| Formula | Space group | System | Functional | Remark | Result | measured |
|---|---|---|---|---|---|---|
| L10 PtZn | - | - | r2SCAN meta-GGA | - | density 15.29 g/cm^3; formation energy ΔEcp relative to the most competing phases -79 meV atom⁻¹; E_coh per atom 4.21 eV atom⁻¹; DOS at EF 0.21 per eV per atom | - |
| trigonal Na1 P2 Sc1 Se6 | P3̄1c, No. 163 | - | G0W0 with the Bethe-Salpeter equation (from r²SCAN) | - | computed G0W0+BSE optical gap 3.11 eV; lowest zero-momentum exciton energy EX (G0W0/BSE) 3.12 eV; computed exciton binding energy Eb accounted for in the optical band gap 0.48 eV | - |
| BaAgP | P-6m2 | - | HSE06 hybrid DFT | - | average volume per atom 26.2 Å^3/atom | BaAgP (P63/mmc): volume 25.76 Å³/atom (diffraction) |
| orthorhombic Cu3 Mn1 O5 | C222₁, No. 20 | - | r2SCAN meta-GGA | - | enthalpy of formation -0.98 eV atom⁻¹ | - |
| monoclinic F8 Ge1 Mn1 | C2/c, No. 15 | - | r²SCAN+U | - | relative volume change on filling with lithium 10.9 %; mean lithium intercalation potential 5.68 V; mean binding energy of lithium atoms occupying interstitial voids 5.68 eV atom⁻¹; lithium uptake in atoms per formula unit 1; E_hull of the Li-filled phase (that phase excluded from the hull) 29 meV atom⁻¹ | - |
| cubic ordered Hf₀.₅Ti₀.₅Ru | Fm3̄m, No. 225 | - | r2SCAN meta-GGA | - | minimum over directions of the r2SCAN phonon-limited resistivity ρ at 300 K 7.90 micro-ohm cm; ρ_max/ρ_min over crystal directions in r2SCAN 1; phonon-limited resistivity at 77 K from the Ziman formula (r2SCAN) 0.92 micro-ohm cm; r2SCAN phonon-limited TCR at 300 K 0.38 % per K; electron mean free time in the Drude model at 300 K 63.0 fs; plasma energy ħω_p (r2SCAN) 3.13 eV | - |
| Li3Ba4AgP2 | R3m | - | r2SCAN meta-GGA | - | density 3.87 g/cm^3; E_coh per atom 2.93 eV atom⁻¹; DOS at EF 0.472 per eV per atom | - |
| rhombohedral C2 Eu1 O6 Rb1 | R3̄, No. 148 | - | r2SCAN meta-GGA | the magnetic order is undecided | maximum magnetic moment on an individual atom 5.97 μ_B; volume magnetization μ0M 0.45 T; energetic preference for ferromagnetism over the lowest-lying alternative ordering 0.0 meV per magnetic atom | - |
| tetragonal Bi1 F1 O1 | P4mm, No. 99 | - | DFT (PBE) | - | density 8.27 g/cm^3; formation energy ΔEcp relative to the most competing phases 65 meV atom⁻¹; E_coh per atom 4.00 eV atom⁻¹ | Bi1 F1 O1 (E0_1 type, P4/nmm): density 9.1 g/cm³ |
| orthorhombic Ga1 P1 Si3 | Pmn2₁, No. 31 | - | r2SCAN meta-GGA | - | maximum eigenvalue of the hole effective-mass tensor 0.81 m_0; separation ΔE between the top valence band and the next lower band at the hole band edge 0.03 eV; minimum energy separation to the next conduction band for states near the CBM 0.01 eV; minimum splitting between the top two valence bands near the VBM 0.00 eV; energy separation between the CBM and the opposite-spin conduction band edge 0.00 eV; magnitude of the exchange splitting of the valence band edge 0.00 eV | - |
| cristobalite-type BPO₄ | - | (100) in-plane biaxial strain of +3% | DFT (PBEsol) | - | VRH Poisson's ratio 0.056; aggregate compressional wave velocity VP 7.006 km s⁻¹; transverse wave speed cT in a polycrystalline solid 4.805 km s⁻¹; Debye temperature from elastic constants 694.2 K | - |
| cubic B6 O13 Zn4 | I4̄3m, No. 217 | - | r²SCAN+rVV10 | - | low-frequency dielectric constant 7.3 | static permittivity 6.8 (polycrystal, 293 K, impedance spectroscopy at 1 MHz) |
| GdPa4N5 | P4/nmm | - | r2SCAN meta-GGA | - | density 12.64 g/cm^3; formation energy ΔEcp relative to the most competing phases 1 meV atom⁻¹; E_coh per atom 7.13 eV atom⁻¹; DOS at EF 0.51 per eV per atom | - |
| trigonal C4 Si3 Ta1 | P3m1, No. 156 | - | GFN1-xTB (tight binding) | - | K0 180 GPa | - |
| cubic Al3 Ni3 Si4 | Im3̄m, No. 229 | - | DFT (PBE) | - | density 4.48 g/cm^3; formation energy ΔEcp relative to the most competing phases 39 meV atom⁻¹; E_coh per atom 4.65 eV atom⁻¹; DOS at EF 0.22 per eV per atom | - |
| rhombohedral ordered CdS₀.₅Te₀.₅ | R3̄m, No. 166 | - | r2SCAN meta-GGA | - | D(E) averaged from about 0.2 eV below to about 0.2 eV above EF 0.198 states/eV per atom; average vF 4.472 10⁵ m/s | - |
| tetragonal Ac1 Al1 Cl6 | P4̄, No. 81 | - | r²SCAN+rVV10 | - | enthalpy of formation -2.30 eV atom⁻¹ | - |
| tetragonal Al1 Zr2 | I4/mmm, No. 139 | - | DFT (PBE) | - | density 5.57 g/cm^3; formation energy ΔEcp relative to the most competing phases 92 meV atom⁻¹; E_coh per atom 5.56 eV atom⁻¹; DOS at EF 0.86 per eV per atom | Al1 Zr2 (phase not stated): density 5.654 g/cm³ (X-ray density) |
| hexagonal Mo3 Ti1 Zr2 | P6₃/mmc, No. 194 | - | DFT (PBE) | - | net spin moment 0.00 Bohr magnetons per atom | - |
| cubic In3 Mg1 Pd4 | Im3̄m, No. 229 | - | r2SCAN meta-GGA | - | net spin moment 0.00 Bohr magnetons per atom | - |
| tetragonal Ce1 Fe8 Ni4 | I4/mmm, No. 139 | - | r2SCAN meta-GGA | - | maximum magnetic moment on an individual atom 2.93 μ_B; volume magnetization μ0M 1.66 T; absolute spin polarisation at the Fermi level 43 % | - |
| LiGaSiTe4 | I-4 | - | r2SCAN meta-GGA | - | density 4.70 g/cm^3; formation energy ΔEcp relative to the most competing phases 47 meV atom⁻¹; E_coh per atom 3.02 eV atom⁻¹ | - |
| half-Heusler TiPdSn | - | - | DFT (PBE) | - | enthalpy of formation -0.58 eV atom⁻¹ | - |
| NaTlBi2S4 | P2/m | - | r²SCAN+rVV10 | - | density 6.33 g/cm^3; formation energy ΔEcp relative to the most competing phases 21 meV atom⁻¹; E_coh per atom 3.29 eV atom⁻¹ | - |
| stishovite (SiO2) | P42/mnm | at 16 GPa | DFT-LDA | without LO-TO splitting | highest phonon wavenumber at q = 0 (without LO–TO splitting) 1006 cm^-1 | SiO2 (rutile (stishovite), P42/mnm) at ambient pressure: highest zone-centre phonon 967 cm⁻¹ (Raman scattering) |
| BaPaRhIr | Pmmn | - | r2SCAN meta-GGA | - | average volume per atom 26.5 Å^3/atom | - |
| monoclinic C3 Ca3 S1 | P2₁, No. 4 | - | r2SCAN meta-GGA | - | density 2.61 g/cm^3; formation energy ΔEcp relative to the most competing phases 40 meV atom⁻¹ | - |
| HgCdBeP3N7 | R3m | - | r2SCAN meta-GGA | - | average volume per atom 11.0 Å^3/atom | - |
| rhombohedral Al1 In1 O3 | R3c, No. 161 | keeping the GaAlO₃ lattice | MACE-MPA-0 (machine-learned potential) | without LO-TO splitting | highest phonon wavenumber at q = 0 (without LO–TO splitting) 806 cm^-1 | - |
| orthorhombic C1 Re2 Si1 Y1 | Cmcm, No. 63 | - | r2SCAN meta-GGA | - | average volume per atom 15.5 Å^3/atom | - |
| HfO2 | P42/nmc | -0.75% biaxial strain in the (001) plane | WC | - | computed direct gap Eg,dir 4.639 eV | unstrained HfO2 (phase not stated): smallest direct gap 5.9 eV |
| tetragonal Ag1 Al3 | I4/mmm, No. 139 | - | WC | - | D(E) averaged from about 0.2 eV below to about 0.2 eV above EF 0.328 states/eV per atom; average vF 13.35 10⁵ m/s | - |